DFT results

| Compound | Space group | System | Functional | Result | expt. |
|---|---|---|---|---|---|
| perovskite barium zirconium trisulfide (BaZrS3) | No. 62 | - | r2SCAN+rVV10 | heat capacity at 50 K and constant volume 39.0 J/(mol K); heat capacity at 100 K and constant volume 77.5 J/(mol K); heat capacity at 200 K and constant volume 107.0 J/(mol K); heat capacity at 298 K and constant volume 116.0 J/(mol K); heat capacity at 600 K and constant volume 122.5 J/(mol K); heat capacity at 1000 K and constant volume 124.0 J/(mol K) | heat capacity 125.6 J/(mol K) (powder, 298.15 K, low-temperature calorimetry) |
| hexagonal CoNi2InSb | No. 187 | - | PBEsol+DMFT | electronic specific heat coefficient 16.880 mJ/(mol K²) | - |
| Ca2AgAu2Zn | Ibam | - | DFT-r2SCAN | energy above the convex hull 36 meV atom⁻¹; cohesive energy Ec 3.14 eV atom⁻¹; DOS(EF) 0.49 per eV per atom; unrenormalised electronic heat capacity coefficient 6.90 mJ/(mol K²); ρ 8.05 g/cm3; formation energy E_f calculated with spin–orbit coupling (SOC) -0.592 eV atom⁻¹ | - |
| NaLi3Ru4O8 | C2/m | - | PBEsol+DMFT | electronic specific heat coefficient 34.26 mJ/(mol K²) | - |
| Ba2GeSb4S10 | P42/mbc | - | r2SCAN+rVV10 | heat capacity at 50 K and constant volume 144 J/(mol K); heat capacity at 100 K and constant volume 264 J/(mol K); heat capacity at 200 K and constant volume 362 J/(mol K); heat capacity at 298 K and constant volume 393 J/(mol K); heat capacity at 600 K and constant volume 416 J/(mol K); heat capacity at 1000 K and constant volume 422 J/(mol K) | - |
| MnGe | P213 | at 10 GPa | PBEsol+DMFT | electronic specific heat coefficient 18.730 mJ/(mol K²) | MnGe (P213) at ambient pressure: Sommerfeld coefficient 16 mJ/(mol K²) |
| tetragonal Sr2Ir2AlSi | No. 99 | - | DFT-r2SCAN | energy above the convex hull 27 meV atom⁻¹; cohesive energy Ec 5.08 eV atom⁻¹; DOS(EF) 0.45 per eV per atom; unrenormalised electronic heat capacity coefficient 6.42 mJ/(mol K²); ρ 7.17 g/cm3; formation energy E_f calculated with spin–orbit coupling (SOC) -0.713 eV atom⁻¹ | - |
| tetragonal Zn3CoFe8O16 | No. 115 | - | r2SCAN, quasi-harmonic to first order, at constant pressure, with the electrons' part, if any | r2SCAN-calculated heat capacity Cp at 300 K 560 J/(mol K) | - |
| tetragonal TiFe2In | No. 123 | - | PBEsol+DMFT | electronic specific heat coefficient 32.868 mJ/(mol K²) | - |
| CaY2HfAs4 | P2/m | - | DFT-r2SCAN | energy above the convex hull 57 meV atom⁻¹; cohesive energy Ec 5.05 eV atom⁻¹; DOS(EF) 0.12 per eV per atom; unrenormalised electronic heat capacity coefficient 2.16 mJ/(mol K²); ρ 6.14 g/cm3; formation energy E_f calculated with spin–orbit coupling (SOC) -1.531 eV atom⁻¹ | - |
| cubic manganese aluminum (MnAl) | No. 221 | - | PBEsol+DMFT | electronic specific heat coefficient 43.44 mJ/(mol K²) | - |
| orthorhombic Fe2MnGa | No. 71 | - | DFT-r2SCAN | energy above the convex hull 78 meV atom⁻¹; cohesive energy Ec 3.91 eV atom⁻¹; DOS(EF) 0.60 per eV per atom; unrenormalised electronic heat capacity coefficient 5.64 mJ/(mol K²); ρ 7.66 g/cm3 | - |
| orthorhombic RuI2Cl | No. 38 | - | r2SCAN+rVV10 | energy above the convex hull 17 meV atom⁻¹; cohesive energy Ec 3.08 eV atom⁻¹; DOS(EF) 0.11 per eV per atom; unrenormalised electronic heat capacity coefficient 1.08 mJ/(mol K²); ρ 5.40 g/cm3; formation energy E_f calculated with spin–orbit coupling (SOC) -0.349 eV atom⁻¹ | - |
| tetragonal Ti3CoRh2 | No. 123 | - | DFT-r2SCAN | energy above the convex hull 10 meV atom⁻¹; cohesive energy Ec 5.61 eV atom⁻¹; DOS(EF) 0.90 per eV per atom; unrenormalised electronic heat capacity coefficient 12.72 mJ/(mol K²); ρ 7.90 g/cm3 | - |
| cubic AlTi3N4 | No. 221 | - | DFT-r2SCAN | energy above the convex hull 169 meV atom⁻¹; cohesive energy Ec 6.30 eV atom⁻¹; DOS(EF) 0.37 per eV per atom; unrenormalised electronic heat capacity coefficient 6.96 mJ/(mol K²); ρ 5.07 g/cm3 | - |
| monoclinic CrAlSi | No. 8 | - | DFT-r2SCAN | energy above the convex hull 92 meV atom⁻¹; cohesive energy Ec 4.06 eV atom⁻¹; DOS(EF) 0.27 per eV per atom; unrenormalised electronic heat capacity coefficient 1.89 mJ/(mol K²); ρ 4.65 g/cm3 | - |